| Crystal | Symmetry | System | Functional | Remark | Cell volume per atom [Å³/atom] | experiment |
|---|---|---|---|---|---|---|
| Ru2RhPt | P2/m, no. 10 | - | DFT (PBEsol) | - | 13.8 | - |
| Nd5Si3C | P63/mcm, no. 193 | - | DFT (r2SCAN) | - | 25.2 | - |
| K2Hg3F8 | C2/m, no. 12 | - | DFT (r2SCAN) | - | 19.3 | - |
| La2PuS5 | Pnma, no. 62 | - | DFT (r2SCAN) | - | 23.5 | - |
| Fe2WCSn | P4/mmm, no. 123 | - | PET-OMat-S (machine-learned potential) | - | 13.1 | - |
| SrIn2I4 | C2/m, no. 12 | at 2 GPa | PET-OMat-S+D3(BJ) (machine-learned potential) | doubtful: it relaxed to a cell whose proportions differ from the given one's by over 8% | 36.3 | - |
| IrSn2 | Fm-3m, no. 225 | - | DFT-LDA | - | 21.1 | volume = 21.22 Å³/atom (diffraction) |
| SrMg2V2O8 | R3m, no. 160 | - | DFT (r2SCAN) | - | 12.5 | - |
| CaBrCl | P21/m | - | r2SCAN+rVV10 | - | 30.2 | - |
| argyrodite (Ag8GeS6) | - | - | vdW-DF2 | it relaxed far from the starting structure | 23.5 | volume = 19.99 Å³/atom (diffraction) |
| Ho5S7 | C2/m | - | DFT (r2SCAN) | - | 22.4 | - |
| SnP2 | Pa-3, no. 205 | - | DFT (r2SCAN) | - | 21.1 | - |